Computed values

ordered CuAl₀.₅In₀.₅Te₂ (I4̄); PET-OMAD-S (machine-learned potential); G_VRH 20.42 GPa; VRH Young's modulus 54.15 GPa; largest normal-mode wavenumber at the simulation cell's Brillouin-zone center 294.2 cm^-1; mixing energy relative to CuInTe₂ and CuAlTe₂ in the I4̄2d structure 2.026 meV atom⁻¹; Poisson's ratio (Hill) 0.326; polycrystalline longitudinal sound velocity 3.719 km s⁻¹
zinc blende ZnS; PET-OMAD-S (machine-learned potential); G_VRH 33.46 GPa; VRH Young's modulus 87.48 GPa; C11 102.5 GPa; C12 62.28 GPa; C44 47.07 GPa; Poisson's ratio (Hill) 0.307; vs lab value: shear modulus 30.9 GPa (isotropic average of measured elastic constants), Young's modulus 74.5 GPa (zinc blende), C11 107.9 GPa (cubic, single crystal, 298 K), C12 65 GPa (cubic, single crystal), C44 45.1 GPa (cubic, single crystal, 298 K, adiabatic), Poisson's ratio 0.29 (sphalerite, CVD material)
alpha-AlLiO₂, +2.25% shear strain between [0001] and [1-100]; DFT (PBEsol); G_VRH 107.1 GPa; VRH Young's modulus 258.6 GPa; strain-induced change in total energy 0.837 meV atom⁻¹; shear stress τ 1.487 GPa; Poisson's ratio (Hill) 0.208
AlScYN₃ (P3m1); SevenNet-l3i5 (machine-learned potential); G_VRH 92.46 GPa; VRH Young's modulus 236.8 GPa; C11 301.5 GPa; C12 131.6 GPa; C13 94.87 GPa; C33 376.6 GPa